La3In4Ge2 in C2/m, +3% biaxial strain in the (001) plane by SCAN+rVV10 => mean density of states in a window of roughly ±0.2 eV centred on E$_{F}$ 0.399 states/eV per atom
D03 Fe$_{3}$Si by r2SCAN+SOC => mean density of states in a window of roughly ±0.2 eV centred on E$_{F}$ 0.743 states/eV per atom, maximum spin magnetic moment on a single atom 2.609 μ_B, maximum absolute m$_{orb}$ over all atomic sites 0.049 μ_B; vs experimental value: ordered moment 1.35 μB (DO3 ordered, for Fe, polarized neutron diffraction)
orthorhombic PdPtMgSi in Pmmm, cell parameters taken from MgPtPdGe by r2SCAN meta-GGA => mean density of states in a window of roughly ±0.2 eV centred on E$_{F}$ 0.426 states/eV per atom, Fermi-surface average of v$_{F}$ 6.818 10⁵ m/s, Drude plasma energy ħω_p averaged over directions 6.781 eV, directionally averaged resistivity–mean free path product 9.494 10⁻¹⁶ Ω m²
monoclinic AuSi$_{4}$Sb$_{2}$ in C2/m, -1% (001) biaxial strain by HISS => mean density of states in a window of roughly ±0.2 eV centred on E$_{F}$ 0.209 states/eV per atom, strain energy 2.261 meV/atom, average in-plane stress (tensile positive) -1.782 GPa